Computed values

Q: What does r2SCAN give for tetragonal CsZrF5 (#123)?
A: The electron band mass is 3.20 m0.

Q: What does HSE12 give for trigonal Cs2YLuS4 (#164) (fixed Cs2LaLuS4 cell)?
A: The calculated band gap is 3.58 eV.

Task: estimate the PET-MAD-S 1.6 (machine-learned potential) result for tetragonal HfTi2AlB (#123).
Answer: lowest optical phonon frequency at Γ (imaginary shown as negative) 161.8 cm-1

Task: estimate the r2SCAN+rVV10 result for a Ca3SnO(100)/SiO2(001) [I-42d] junction.
Answer: shortest interatomic distance across the interface 1.61 Å

Task: estimate the PBEsol+SOC result for rock-salt SnAs (#225).
Answer: EPC constant λ 0.47, percentage of the electron-phonon coupling constant λ from the three lowest branches 32 %, SC transition temperature (Tc) 0.79 K, anisotropic superconducting transition temperature 0.79 K, T_c^McMillan 0.88 K and superconducting transition temperature from the Allen–Dynes formula 0.89 K
Experimentally, SnAs (Fm-3m) has an electron–phonon coupling constant of 0.7 (NaCl-type (rock salt), by McMillan's formula, heat capacity with McMillan formula) and a superconducting temperature of 3.6 K (roughly, from the resistivity, on a crystal).

Task: estimate the r2SCAN+rVV10 result for a SrSn2As2(0001)/MgO(100) junction.
Answer: shortest interatomic distance across the interface 3.44 Å and dipole-induced potential shift at the interface 0.229 eV

Task: estimate the r2SCAN+rVV10 result for monoclinic GaNbTe3 (#5).
Answer: heat of formation -0.47 eV per atom

Task: estimate the r2SCAN result for tetragonal NbV2Co9 (#123).
Answer: heat of formation -0.03 eV per atom